Calculated properties

CaHfCu<sub>4</sub>Al<sub>2</sub> [P-6m2], point defect Mo<sub>Hf</sub>, 1 of 4 replaced / AM05 / density of states within about 0.4 eV of the Fermi energy: 0.431 states/eV per atom
MgTiSiO<sub>5</sub> [Cc] / DFT-r2SCAN / P<sub>sp</sub>: 28.7 μC cm⁻² / upper bound on the polarization switching barrier: 10.5 meV per atom / upper limit on the depth of the polar energy well: 0.0 meV per atom / upper limit on the intrinsic ferroelectric switching field E<sub>sw</sub>: 22.8 MV/cm / total-energy difference E(nonpolar reference) − E(polar): 0.0 meV per atom
Cu2Pt3O8 [C2/m] / r2SCAN+U / maximum on-site magnetic moment: 0.68 Bohr magnetons / spontaneous magnetization: 0.00 T / ferromagnetic stabilization energy relative to the lowest competing magnetic order: -26 meV per magnetic atom
Ca<sub>2</sub>SnAs<sub>2</sub> [P4/mbm] / r2SCAN+rVV10 / barycentre of the filled part of the As 4p band referenced to the Fermi energy: -2.05 eV
sodium cadmium sulfate [C2/c] / DFT-r2SCAN / computed minimum direct energy gap: 5.01 eV
U<sub>2</sub>FeAl<sub>20</sub> [I-42m] / DFT-r2SCAN / mean Bader effective charge Q<sub>B</sub> of U: 0.60 e / mean Bader effective charge Q<sub>B</sub> of Al: 0.24 e
wolframite-type NiMoO4 [P2/c], -2.4% uniaxial strain along [100] / DFT-HSE06 (remark: not the ground state) / magnetic moment: 0.33 μB per atom
In₂ThBr₆ [C2/c, monoclinic], hole-type charge carriers / r2SCAN + SOC / 600 K Seebeck coefficient when doped to 1e+18 carriers per cubic centimeter: 738 uV/K / 600 K Seebeck coefficient when doped to 1e+19 carriers per cubic centimeter: 539 uV/K / 600 K Seebeck coefficient when doped to 1e+20 carriers per cubic centimeter: 340 uV/K / 600 K Seebeck coefficient when doped to 1e+21 carriers per cubic centimeter: 139 uV/K
Li<sub>2</sub>ZrP<sub>2</sub> [P-3m1] / DFT-r2SCAN / mean atomic volume: 17.1 A^3/atom
Zr4ON [C2/c] / DFT-r2SCAN / bulk modulus B: 155 GPa
Cs<sub>7</sub>Co<sub>4</sub>Se<sub>8</sub> [C2/c] / r2SCAN+rVV10 / pressure coefficient of the band gap dE_g/dP: -37.1 meV/GPa / computed band gap volume deformation potential: 0.71 eV / computed V(∂E<sub>g</sub>^dir/∂V): 0.64 eV / d ln M/d ln V: 0.02 / bulk modulus of elasticity: 19.3 GPa
W2O2I5Br3 [P1] / HISS+SOC (remark: doubtful: it includes the strain energy of another functional's geometry) / excess enthalpy over a mechanical mixture of I4 WOBr<sub>4</sub> and I4 WOI<sub>4</sub>: 6.227 meV per atom
Sr4TiTa3O12 [P4/mmm] / DFT-r2SCAN / theoretical density: 7.31 g/cc / energy above the convex hull of competing phases: 38 meV per atom / cohesion energy: 6.72 eV atom⁻¹ / electronic density of states at the Fermi level N(E<sub>F</sub>): 0.23 per eV per atom
HfTiSe<sub>6</sub> [Pm] / r2SCAN+D3(BJ) / minimum optical phonon frequency ω<sub>min</sub> at the Γ point (imaginary modes negative): 36.74 cm^-1
sodium nitride [Pnma] / r2SCAN, at 300 K with vibrations / r2SCAN volume at 300 K including vibrational effects: 18.54 A^3/atom [experiment: Na3N (Pm-3m): volume = 26.37 Å³/atom (293 K, diffraction)]
AgCuScF<sub>6</sub> [C2/c] / r2SCAN+U / formation energy per atom: -2.73 eV atom⁻¹
LaPt<sub>2</sub>Al<sub>3</sub> [P6/mmm] / DFT-r2SCAN / electronic density of states at the Fermi level N(E<sub>F</sub>): 0.49 per eV per atom
Cu2CoIrS4 [Pm] / N12 / formation energy per atom: -0.25 eV atom⁻¹
amorphous Ta44Si31Hf25 oxide / r2SCAN+rVV10 (remark: a learned potential made the glass; this method failed its lab check; its conductivities tend to be low) / 100 K thermal conductivity by the Allen-Feldman (AF) method: 0.332 W/m·K / 150 K thermal conductivity by the Allen-Feldman (AF) method: 0.440 W/m·K / 200 K thermal conductivity by the Allen-Feldman (AF) method: 0.517 W/m·K / 250 K thermal conductivity by the Allen-Feldman (AF) method: 0.575 W/m·K / 400 K thermal conductivity by the Allen-Feldman (AF) method: 0.680 W/m·K / 500 K thermal conductivity by the Allen-Feldman (AF) method: 0.718 W/m·K
B2AsP [P-4m2], 2 + 2 superlattice / GFN1-xTB (tight binding) / hole eff. mass (directional harmonic avg.): 0.216 mₑ
diaspore (AlO(OH)) [Pnma] / r2SCAN0 / a-axis length: 9.353 angstrom / unit cell dimension b: 2.824 angstrom / c: 4.383 angstrom [experiment: a = 9.425, b = 2.845, c = 4.401 Å (diffraction, on the paper's own axes)]
MgNi<sub>4</sub>O<sub>8</sub> [R-3m] / r2SCAN+U / E(VB) − E(VB−1) in the spin channel of the valence-band maximum: 0.00 eV
Hf5SSe8Te [Cm], sheet, 1 layer / rVV10 / formation energy per atom: -1.17 eV atom⁻¹
stannite copper cadmium germanium selenide, (0 0 1) surface plane, outermost layer a half-occupied layer of Cu, subsurface 2 Se / DFT-r2SCAN / perpendicular relaxation of the outermost copper atoms away from the slab's central plane: -1.15 angstrom
cubic indium oxide, Al<sub>In</sub>–W<sub>In</sub> complex / DFT-r2SCAN / lowest energy found at a separation of 5.08 Å relative to the nearest-neighbor pair (charge state +3): 0.40 eV / lowest energy found at a separation of 5.13 Å relative to the nearest-neighbor pair (charge state +3): 0.36 eV
cubic barium titanate [Pm-3m] / Hartree-Fock+SOC / computed energy band gap: 11.86 eV [experiment: band gap = 3.41 eV (thermal gap from high-temperature equilibrium conductivity (above 600 C), conductivity minimum vs PO2)]
RhPdAuBi [F-43m] / DFT-r2SCAN / mean atomic volume: 17.7 A^3/atom
Sc4In3Sn [Pmm2] / DFT-r2SCAN / 450 nm reflectance: 38 % / 550 nm reflectance: 45 % / 633 nm reflectance: 48 % / 650 nm reflectance: 48 %
melt-quenched amorphous (La<sub>2</sub>O<sub>3</sub>)<sub>0.301</sub>(HfO<sub>2</sub>)<sub>0.496</sub>(Al<sub>2</sub>O<sub>3</sub>)<sub>0.203</sub> / r2SCAN+rVV10 (remark: a learned potential made the glass; this method failed its lab check; its conductivities tend to be low) / 100 K thermal conductivity by the Allen-Feldman (AF) method: 0.382 W/m·K / 150 K thermal conductivity by the Allen-Feldman (AF) method: 0.525 W/m·K / 200 K thermal conductivity by the Allen-Feldman (AF) method: 0.630 W/m·K / 250 K thermal conductivity by the Allen-Feldman (AF) method: 0.704 W/m·K / 400 K thermal conductivity by the Allen-Feldman (AF) method: 0.822 W/m·K / 500 K thermal conductivity by the Allen-Feldman (AF) method: 0.858 W/m·K
ErH₂–AlP(001) interface / r2SCAN with HSE06 band edges (remark: this method failed its lab check; 4f levels left out) / n-type SBH: 0.29 eV / p-type SBH: 1.96 eV
amorphous SiO<sub>2</sub>/largely crystalline HfO<sub>2</sub> with a layer of W-Pb oxide containing 75% W and 25% Pb / DFT-r2SCAN (remark: a learned potential made the glass) / threshold voltage shift: -0.523 V / thickness increase: 4.078 angstrom / energy per cation relative to the crystalline oxide: -0.149 eV
Rb<sub>5</sub>AuO<sub>2</sub>Te [P4/mmm] / SevenNet-l3i5 (machine-learned potential) / c<sub>44</sub>: 5.49 GPa / VRH Poisson's ratio: 0.316 / longitudinal sound speed in the polycrystalline material: 2.716 km/s / shear sound speed (polycrystalline): 1.407 km/s / Debye temperature Θ<sub>D</sub> from the average sound velocity: 143.6 K